{"formula": "TeMoO6", "sg": "P4/mmm, #123", "xc": "r²SCAN", "remark": "doubtful", "density of states within about 0.2 eV of the Fermi energy [states/eV per atom]": 0.047}
{"formula": "LaPb3", "sg": "Pm-3m, #221", "xc": "PBE+D3(BJ)", "density of states within about 0.2 eV of the Fermi energy [states/eV per atom]": 0.620}
{"formula": "NaTl-type LiZn", "case": "sheared by +5.4% between the [001] and [110] axes", "xc": "GGA-PBE", "density of states within about 0.2 eV of the Fermi energy [states/eV per atom]": 0.316, "average Fermi velocity [10⁵ m/s]": 9.854, "energy relative to the unstrained structure [meV/atom]": 6.227, "shear component of the stress tensor [GPa]": 2.565}
{"formula": "hcp Cd", "xc": "WC", "density of states within about 0.2 eV of the Fermi energy [states/eV per atom]": 0.225, "average Fermi velocity [10⁵ m/s]": 14.10}
{"formula": "nickeline (NiAs)", "sg": "P63/mmc", "xc": "GGA-PBEsol", "density of states within about 0.2 eV of the Fermi energy [states/eV per atom]": 0.555, "average Fermi velocity [10⁵ m/s]": 5.843, "Voigt–Reuss–Hill shear modulus [GPa]": 53.54, "Hill Young's modulus EH [GPa]": 144.0, "C11 [GPa]": 214.6, "C12 [GPa]": 133.5}
{"formula": "AgCuSn3", "sg": "P3m1, #156", "xc": "GGA-PBEsol", "density of states within about 0.2 eV of the Fermi energy [states/eV per atom]": 0.408, "directionally averaged bare plasma frequency [eV]": 7.997, "ab-plane unscreened plasma frequency [eV]": 7.662, "ħω_p,c [eV]": 8.629, "ρ0λ averaged over transport directions [10⁻¹⁶ Ω m²]": 9.070, "in-plane ρλ product [10⁻¹⁶ Ω m²]": 9.753}
{"formula": "VMoC", "sg": "R3m", "xc": "GGA-PBEsol", "density of states within about 0.2 eV of the Fermi energy [states/eV per atom]": 0.786, "average Fermi velocity [10⁵ m/s]": 3.581, "C11 [GPa]": 450.7, "C12 [GPa]": 138.5, "C13 [GPa]": 165.7, "C33 [GPa]": 446.0}
{"formula": "IrCu", "sg": "P4/mmm, #123", "xc": "GGA-PBE", "density of states within about 0.2 eV of the Fermi energy [states/eV per atom]": 1.582, "average Fermi velocity [10⁵ m/s]": 3.331, "Voigt–Reuss–Hill shear modulus [GPa]": 72.28, "Hill Young's modulus EH [GPa]": 196.1, "C11 [GPa]": 354.2, "C12 [GPa]": 185.2}
{"formula": "hexagonal close-packed Mg", "experiment": "shear modulus = 17.3 GPa (single crystal, Hill average of measured single-crystal constants), Young's modulus = 45 GPa (hcp, 298 K), C11 = 59.5 GPa (hexagonal, single crystal, 298 K), C12 = 25 GPa (hexagonal, single crystal, 293 K, isothermal), C13 = 21.6 GPa (hexagonal, single crystal)", "xc": "r²SCAN", "density of states within about 0.2 eV of the Fermi energy [states/eV per atom]": 0.388, "Voigt–Reuss–Hill shear modulus [GPa]": 22.95, "Hill Young's modulus EH [GPa]": 57.72, "C11 [GPa]": 70.52, "C12 [GPa]": 27.20, "C13 [GPa]": 21.26}
{"formula": "rutile OsO2", "xc": "GGA-PBEsol", "density of states within about 0.2 eV of the Fermi energy [states/eV per atom]": 0.474, "directionally averaged bare plasma frequency [eV]": 3.466, "ab-plane unscreened plasma frequency [eV]": 3.515, "ħω_p,c [eV]": 3.365, "ρ0λ averaged over transport directions [10⁻¹⁶ Ω m²]": 15.17, "in-plane ρλ product [10⁻¹⁶ Ω m²]": 14.77}
{"formula": "HfWAlC", "sg": "P-6m2, #187", "xc": "optB86b-vdW", "density of states within about 0.2 eV of the Fermi energy [states/eV per atom]": 0.548}
{"formula": "ordered Ta0.5Nb0.5P", "sg": "P4/mmm, #123", "xc": "vdW-DF-cx", "density of states within about 0.2 eV of the Fermi energy [states/eV per atom]": 0.699}
{"formula": "NiCu2Ag", "sg": "P4/mmm, #123", "xc": "GGA-PBEsol", "density of states within about 0.2 eV of the Fermi energy [states/eV per atom]": 0.539, "Voigt–Reuss–Hill shear modulus [GPa]": 53.84, "Hill Young's modulus EH [GPa]": 145.6, "C11 [GPa]": 205.3, "C12 [GPa]": 138.6, "C13 [GPa]": 148.7}
{"formula": "AuCd", "sg": "P63/mmc", "case": "on the lattice of AuSn", "xc": "RPBE", "density of states within about 0.2 eV of the Fermi energy [states/eV per atom]": 0.276, "average Fermi velocity [10⁵ m/s]": 10.77}
{"formula": "FeCo2Ni4Au", "sg": "Pmm2, #25", "xc": "r²SCAN", "density of states within about 0.2 eV of the Fermi energy [states/eV per atom]": 0.631, "degree of spin polarisation around EF [%]": -55.53, "max. atomic spin moment ms [μB]": 3.005}
{"formula": "(001)-oriented NiCu2 surface", "sg": "I4/mmm, #139", "case": "15.8 Å thick film", "xc": "GGA-PBE", "remark": "doubtful", "density of states within about 0.2 eV of the Fermi energy [states/eV per atom]": 0.658}
{"formula": "B1 ZrC", "case": "sheared by +3.38% between the [110] and [001] axes", "xc": "LDA", "density of states within about 0.2 eV of the Fermi energy [states/eV per atom]": 0.151, "average Fermi velocity [10⁵ m/s]": 5.369, "energy relative to the unstrained structure [meV/atom]": 7.294, "shear component of the stress tensor [GPa]": 5.579}
{"formula": "NiCuAl2", "sg": "P4/mmm, #123", "xc": "revPBE", "density of states within about 0.2 eV of the Fermi energy [states/eV per atom]": 0.240, "average Fermi velocity [10⁵ m/s]": 8.694}
{"formula": "Au", "sg": "Fm-3m", "experiment": "shear modulus = 28 GPa (fcc, 293 K), Young's modulus = 82.7 GPa (wrought), C11 = 192.5 GPa (single crystal), C12 = 169.7 GPa (single crystal, 0 K)", "xc": "GGA-PBEsol", "density of states within about 0.2 eV of the Fermi energy [states/eV per atom]": 0.284, "average Fermi velocity [10⁵ m/s]": 13.34, "Voigt–Reuss–Hill shear modulus [GPa]": 23.79, "Hill Young's modulus EH [GPa]": 68.29, "C11 [GPa]": 194.1, "C12 [GPa]": 167.7}
{"formula": "NbWMo2", "sg": "Fm-3m, #225", "xc": "LDA", "density of states within about 0.2 eV of the Fermi energy [states/eV per atom]": 0.495, "average Fermi velocity [10⁵ m/s]": 6.933}
{"formula": "kotulskite (PdTe)", "sg": "P63/mmc", "case": "-3.6% uniaxial strain along [0001], other dimensions held", "xc": "PBEsol+SOC", "density of states within about 0.2 eV of the Fermi energy [states/eV per atom]": 0.499, "average Fermi velocity [10⁵ m/s]": 5.674}
{"formula": "2H-NbS2", "case": "two-dimensional crystal, layer number N = 1", "xc": "r2SCAN+D3(BJ)", "density of states within about 0.2 eV of the Fermi energy [states/eV per atom]": 0.930}
{"formula": "CoCuAs4", "sg": "P-1, #2", "xc": "GGA-PBE", "density of states within about 0.2 eV of the Fermi energy [states/eV per atom]": 0.274}
{"formula": "damiaoite (PtIn2)", "xc": "GGA-PBEsol", "density of states within about 0.2 eV of the Fermi energy [states/eV per atom]": 0.379, "average Fermi velocity [10⁵ m/s]": 11.32, "Voigt–Reuss–Hill shear modulus [GPa]": 30.82, "Hill Young's modulus EH [GPa]": 84.45, "C11 [GPa]": 146.0, "C12 [GPa]": 89.58}
{"formula": "Sr2PbO3", "sg": "Immm, #71", "xc": "GGA-PBEsol", "density of states within about 0.2 eV of the Fermi energy [states/eV per atom]": 0.139, "Voigt–Reuss–Hill shear modulus [GPa]": 42.04, "Hill Young's modulus EH [GPa]": 106.5, "Poisson's ratio (Hill)": 0.267, "polycrystalline longitudinal sound velocity [km/s]": 4.380, "polycrystalline transverse sound velocity [km/s]": 2.468}
{"formula": "TiTaB2", "sg": "P4/mmm, #123", "xc": "GGA-PBEsol", "density of states within about 0.2 eV of the Fermi energy [states/eV per atom]": 0.335, "average Fermi velocity [10⁵ m/s]": 7.054, "Voigt–Reuss–Hill shear modulus [GPa]": 136.6, "Hill Young's modulus EH [GPa]": 341.2, "C11 [GPa]": 398.1, "C12 [GPa]": 205.4}
{"formula": "(10-10)-oriented WAl5 surface", "sg": "P6_322, #182", "case": "4.2 Å thick film", "xc": "r²SCAN", "density of states within about 0.2 eV of the Fermi energy [states/eV per atom]": 0.656}
{"formula": "MoVN2", "sg": "P-6m2, #187", "case": "with the lattice vectors of NbVN2", "xc": "GGA-PBEsol", "density of states within about 0.2 eV of the Fermi energy [states/eV per atom]": 0.411, "average Fermi velocity [10⁵ m/s]": 3.614, "directionally averaged bare plasma frequency [eV]": 4.191, "ab-plane unscreened plasma frequency [eV]": 5.071, "ħω_p,c [eV]": 1.120, "ρ0λ averaged over transport directions [10⁻¹⁶ Ω m²]": 12.21}
{"formula": "TaWMo2", "sg": "P2/m, #10", "xc": "GGA-PBEsol", "density of states within about 0.2 eV of the Fermi energy [states/eV per atom]": 0.413, "average Fermi velocity [10⁵ m/s]": 7.367}
{"formula": "SrSn2P2", "sg": "P-3m1", "xc": "WC", "density of states within about 0.2 eV of the Fermi energy [states/eV per atom]": 0.478}
{"formula": "ordered Hf0.5Zr0.5C", "sg": "I4_1/amd, #141", "xc": "AM05", "density of states within about 0.2 eV of the Fermi energy [states/eV per atom]": 0.140}
{"formula": "Mo2AlN", "sg": "P6_3/mmc, #194", "xc": "GGA-PBEsol", "density of states within about 0.2 eV of the Fermi energy [states/eV per atom]": 0.787}